Calculated properties

monoclinic CuHg3O4 in C2/c | r2SCAN+U | largest atom-resolved magnetic moment 0.65 μB | spontaneous magnetization 0.00 T | magnetic energy difference ΔE = E_other − EFM (lowest-energy other order) -14 meV per magnetic atom
tetragonal Ba3Cu2Sc2O5S2 in I4/mmm, mobile electrons | r2SCAN+SOC | maximum S²σ/τ at room temperature 3.4 ×10¹⁰ W/(m K² s) | maximum S²σ/τ at 600 K 7.5 ×10¹⁰ W/(m K² s) | maximum S²σ/τ at 900 K 17 ×10¹⁰ W/(m K² s)
tetragonal ZrCrB in P4/nmm | DFT-r2SCAN | Zr 4d orbital occupancy per atom 3.0 | EF-referenced center of mass of the occupied Zr 4d partial DOS -1.81 eV | Cr 3d orbital occupancy per atom 5.1 | EF-referenced center of mass of the occupied Cr 3d partial DOS -2.22 eV | B 2p orbital occupancy per atom 2.6 | EF-referenced center of mass of the occupied B 2p partial DOS -2.61 eV
orthorhombic Ba2Pt(OH)8 in Pbca | DFT-r2SCAN | calculated minimum vertical band gap in the presence of SOC 2.93 eV
NbB2 (0001)/SiGe (110) | r2SCAN+rVV10 (remark: this method failed a lab check: work of separation) | separation work 3.98 J/m²
cubic CaIn in Pm-3m, (211) facet | DFT-r2SCAN | work function Φ 3.29 eV
rhombohedral Pb3Si2 in R-3m | DFT (LDA) | lowest optical phonon frequency at Γ (imaginary shown as negative) 20.31 cm⁻¹
4H-SrMnO3 in P63/mmc | GW (G₀W₀@r2SCAN) | calculated band-gap energy 3.57 eV [experiment: SrMnO3 (4H hexagonal perovskite, P63/mmc): band gap = 2.5 eV (film, UV-Vis transmission)]
orthorhombic ScPtP in Pnma | DFT-r2SCAN (remark: without LO-TO splitting) | top zone-centre optical mode 383 cm⁻¹
tetragonal CrTa2O7 in I-4m2, u: 8.5, double counting: following, bands: r2scan, kelvin: 600 | r2SCAN+DMFT at 600 K with U = 8.5 eV | spectral weight on magnetic ions normalised to the total at the poorer edge of the DMFT energy gap, assigned 0 if there is no gap or a broad band sets it 0.00 %
C8H7O9Tb in P-1 | r2SCAN+rVV10 | average Tb Bader charge 2.35 e | average H Bader charge 0.33 e | average C Bader charge 0.86 e | average O Bader charge -1.28 e
triclinic C24H30Fe4O14 in P-1 | r2SCAN+SOC | magneto-crystalline anisotropy energy density K_MCA 0.35 MJ/m³ | magnetocrystalline energy 0.35 meV per magnetic atom
rhombohedral Bi4Co6O19 in R3 | DFT-HSE06 | calculated Eg (one spin channel) 2.51 eV
CaFe2N3 in Cmc21 | DFT-r2SCAN | K0 134 GPa
orthorhombic Ti3Rh in Cmcm | DFT-HSE06 | Debye temperature from elastic wave velocities 461.6 K
orthorhombic Mn2FeSi in Pmmm | DFT-r2SCAN | unscreened free-electron (Drude) plasma energy 2.44 eV | minimum principal-axis bare plasma energy ħω_p,min 1.29 eV | lowest-energy plasmon 19.26 eV | solar absorptance at zero transmittance 42 % | visible light transmittance of a 10 nm film 17 % | hyperbolic spectral bandwidth Δ(ħω) 0.00 eV
tetragonal ordered IrGa0.5Al0.5 in P4/mmm | DFT-r2SCAN | rigidity modulus 61 GPa | Young's modulus 168 GPa
YMn2Si2 in I4/mmm, (100) surface, 3.8 Å film | PBEsol+SOC | net spin moment 1.07 Bohr magnetons per atom
monoclinic Mo2NCl8 in P2/c | r2SCAN+U+rVV10 | distance between the nearest molybdenum and nitrogen atoms 1.67 Å | distance between the nearest molybdenum and chlorine atoms 2.25 Å
orthorhombic CsErCdTe3 in Cmcm, Ba(Cs) defect | r2SCAN+rVV10 with HSE06 band edges | zero-phonon line (ZPL) for hole capture at q = -1 1.74 eV | relaxation energy for hole capture in charge state -1 0.65 eV | ⟨ħω⟩ (h⁺ capture, initial q = -1) 12 meV | HR factor S, lower limit (h⁺ capture, charge state -1) 54.9 | classical barrier height Eb for nonradiative h⁺ capture at q = -1 0.46 eV | luminescence peak if a centre of charge -1 captures a hole radiatively 1.09 eV
LaMg4Si2 in P42/mnm | DFT-r2SCAN | abs(CQ) for Mg 2.13 MHz | max. NQR freq. (Mg) 0.631 MHz | electric field gradient (EFG) Vzz at silicon nuclei 2.24 ×10²¹ V/m² | EFG asymmetry parameter η at the Si site 0.17
Y4Si3 in I-43d | DFT-r2SCAN | net spin moment 0.00 Bohr magnetons per atom
cubic Ca3AsCl3 in Pm-3m, Vac(Ca) defect, in the growth that favours it most | r2SCAN+rVV10 with HSE06 band edges (remark: further charges may be stable) | defect formation energy at mid-gap 1.67 eV
SnSe2 (0001)/Si (110) junction, lattice match 4 | r2SCAN+rVV10 with HSE06 band edges | valence band step from the substrate to the film -0.327 eV | conduction band step from the substrate to the film -0.174 eV
monoclinic RbSbSiS4 in P2_1/m | r2SCAN+rVV10 | electron DOS effective mass 0.86 mₑ | electron effective density of states (Nc) at room temperature 2e+19 cm⁻³ | energy offset of the second conduction band from the first 0.43 eV | hole effective mass mp* 2.0 mₑ | mdh* 3.6 mₑ | VB effective density of states at room temperature 1.7e+20 cm⁻³
triclinic C10H14O4Pt in P-1, at 6 GPa | DFT-HSE06 | calculated min. direct gap 3.188 eV
monoclinic YBi2InO6 in P2_1/c | DFT-r2SCAN | effective mass of electrons 0.86 mₑ
rhombohedral Hg3Zn4Te7 in R3m, -3% biaxial strain in the (0001) plane | GW (G₀W₀@r2SCAN) | calculated band-gap energy 0.67 eV
orthorhombic Co2Ni in Pnma | DFT-r2SCAN | C11 399 GPa | C12 183 GPa | C13 76.4 GPa | C22 280 GPa | C23 182 GPa | C33 401 GPa
SnGeSiO6 in P312, -4.5% biaxial strain in the (0001) plane | DFT-PBEsol (remark: without LO-TO splitting) | top zone-centre optical mode 812 cm⁻¹
monoclinic ZnV2O6 in C2 | PET-OMat-S (machine-learned potential) (remark: doubtful: the cell's symmetry or starting geometry may have kept it from a lower structure) | cell volume per atom 14.6 Å³ per atom [experiment: volume = 11.07 Å³/atom (diffraction)]
tetragonal TiV2O6 in P4_2/mnm, (110) facet | DFT-r2SCAN | work function Φ 5.67 eV